Computed values

MS1 run on C14 TiCr₂, -2% biaxial strain in the (0001) plane finished: atomic volume = 12.8 Å³ per atom [observed: unstrained TiCr2 (P63/mmc): volume 14.05 Å³/atom (diffraction)]
r2SCAN run on AmVS₃ (Pnma) finished: atomic volume = 19.0 Å³ per atom
LAK run on C14 YOs₂ (P6₃/mmc) finished: atomic volume = 18.4 Å³ per atom
r2SCAN run on LiSr₃AuO₆ (R-3c) finished: atomic volume = 13.7 Å³ per atom
r2SCAN run on U₆Fe₁₆Si₇C (Fm-3m) finished: atomic volume = 14.1 Å³ per atom
r2SCAN run on Sc₀.₂₃₃Y₀.₇₆₇S (Fm-3m), configurationally random alloy finished: atomic volume = 20.3 Å³ per atom
r2SCAN+rVV10 run on C₃₄H₃₀N₄S₂ (P-1) finished: atomic volume = 9.5 Å³ per atom [observed: volume 10.35 Å³/atom (293 K, diffraction)]
PBEsol run on Ca₃Zn₂P₄ (C2/m) finished: atomic volume = 19.6 Å³ per atom
r2SCAN run on Nb₉VO₂₅ (I-4) finished: atomic volume = 13.6 Å³ per atom
r2SCAN run on Bi₂MgSnO₆ (P2₁/c) finished: atomic volume = 12.8 Å³ per atom
TM run on SrPd₂GaAl (I-4m2) finished: atomic volume = 19.8 Å³ per atom
rev-vdW-DF2 run on VSTe (R-3m) finished: atomic volume = 21.2 Å³ per atom